Laboratory data

In the laboratory, Nb3Sn (A15, Pm-3n, 8 atoms per cell, stoichiometric composition) shows a cell volume V of 148 Å³.

According to lab measurements, C20H19F (P-1, Z = 2, 296 K, diffraction) has a cell volume V of 740.3 Å³.

In the laboratory, Pt3Sc (ordered Cu3Au type, Pm-3m, Z = 1) shows a cell volume V of 62.01 Å³.

In the laboratory, ThO2 (Fm-3m, Z = 4) shows a cell volume V of 175.6 Å³.

In the laboratory, Nb3Si (Ti3P type, P42/n, Z = 8) shows a cell volume V of 541 Å³.

In the laboratory, Ge3N4 (β, P63/m, Z = 2) shows a cell volume V of 171.7 Å³.

In the laboratory, ScVO3 (Pnma, 20 atoms per cell, 295 K) shows a cell volume V of 205.4 Å³.

According to lab measurements, TiC (NaCl type, Fm-3m, 8 atoms per cell, bulk) has a cell volume V of 81.04 Å³.

In the laboratory, BaPd2 (C15, Fd-3m, Z = 8) shows a cell volume V of 505.7 Å³.

According to lab measurements, Bi2Fe4O9 (orthorhombic Pbam, Pbam, 30 atoms per cell, 200 K, neutron powder diffraction) has a cell volume V of 404.2 Å³.

According to lab measurements, Y (A3, P63/mmc, 2 atoms per cell) has a cell volume V of 66.09 Å³.

In the laboratory, BaTeMo2O9 (P21, Z = 2, 293 K, diffraction) shows a cell volume V of 364.5 Å³.